Experimental results

According to lab measurements, CuCr2S4 (spinel, Fd-3m, 56 atoms per cell, X-ray diffraction) has a cell volume V of 947.5 Å³.

In the laboratory, La3Sn (Pm-3m, Z = 1, diffraction) shows a cell volume V of 134.6 Å³.

According to lab measurements, La3S4 (I-43d, 28 atoms per cell, diffraction) has a cell volume V of 665.3 Å³.

In the laboratory, DyNi4As2 (Fe4ZrSi2 type, P42/mnm, Z = 2) shows a cell volume V of 197 Å³.